DFT results

Experiment gives SO2 (Aea2) a refractive index of 1.48 (film, at 670 nm, 85 K, two-angle laser interferometry). With TASK, we obtain for orthorhombic SO₂ (Aea2, orthorhombic) a strong-absorption onset (α = 10 μm⁻¹) of 4.289 eV, a reflectance at 589 nm of 4.957 %, a n(589 nm) of 1.573, a k (589 nm) of 0.000, a n(193 nm) of 0.653 and a k (193 nm) of 1.190.
With r2SCAN meta-GGA, we obtain for orthorhombic Ni₂ZnIn₂ (Immm, orthorhombic) a principal EFG component Vzz at the Ni site of -2.19 ×10²¹ V/m², a Ni-site field-gradient asymmetry parameter of 0.24, a Ni quadrupolar coupling magnitude of 8.57 MHz, a highest nuclear quadrupole resonance frequency of nickel of 4.32 MHz, a principal EFG component Vzz at the Zn site of 8.82 ×10²¹ V/m² and a Zn-site field-gradient asymmetry parameter of 0.87.
With r2SCAN+U, we obtain for monoclinic TlCr(SO₄)₂ (C2/m, monoclinic) a DOS effective mass md* of the conduction band of 9.6 m0, an effective density of states for electrons at T = 300 K of 7.4e+20 cm^-3, a ΔE to next CB (same spin) of 0.01 eV, a hole effective mass mh* of 6.4 m0, a m*_DOS,h of 7.8 m0 and an effective density of states in the valence band at 300 K of 5.4e+20 cm^-3.
With r2SCAN with spin–orbit coupling, we obtain for valence-band holes in orthorhombic ordered Cd₀.₇₅Zn₀.₂₅O (Pmn2₁, orthorhombic) (remark: The undoped crystal's own electrons and holes change the coefficient by 10 μV/K or more up to 10¹⁸ per cm³ at 300 K, up to 10¹⁹ at 600 K and up to 10²⁰ at 900 K, and the second set's often at heavier doping and lower temperature too. Those values, of which some even have their sign reversed, hang on the gap, and on giving electrons and holes the same relaxation time. r2SCAN usually makes a gap too narrow. HSE06 gives these bands a gap of 1.29 eV) a Seebeck coefficient at 300 K and a carrier concentration of 1e+18 cm⁻³ of 561 uV/K, a Seebeck coefficient at 300 K and a carrier concentration of 1e+19 cm⁻³ of 416 uV/K, a Seebeck coefficient at 300 K and a carrier concentration of 1e+20 cm⁻³ of 234 uV/K and a Seebeck coefficient at 300 K and a carrier concentration of 1e+21 cm⁻³ of 92 uV/K.
Calculations on Ag2PbO2 (C2/c) with r2SCAN with spin–orbit coupling yield a conductivity-to-relaxation-time ratio (undoped, most conductive direction, 900 K) of 0.00093 ×10¹⁸ per Ω m s, an undoped conductivity-to-relaxation-time ratio in the second most conductive principal direction at 900 K of 0.00072 ×10¹⁸ per Ω m s and a σ/τ (no doping, third principal direction, T = 900 K) of 0.00070 ×10¹⁸ per Ω m s.
With r2SCAN meta-GGA, we obtain for amorphous iron-nickel-phosphorus (73 at.% Fe, 14 at.% Ni and 13 at.% P) (remark: a learned potential made the glass) a volumetric mass density of 7.46 g/cm3.
Calculations on I-42d CuPN2(100) on Pnma GeSe(100) with r2SCAN+rVV10 yield a smallest cross-interface atomic separation of 1.86 Å.
With r2SCAN+U, we obtain for K3CoO3 (P63/m) a Co quadrupolar coupling magnitude of 113 MHz, a highest nuclear quadrupole resonance frequency of cobalt of 24.2 MHz, a principal EFG component Vzz at the O site of -3.19 ×10²¹ V/m², an O-site field-gradient asymmetry parameter of 0.43, an O quadrupolar coupling magnitude of 1.98 MHz and a highest nuclear quadrupole resonance frequency of oxygen of 0.573 MHz.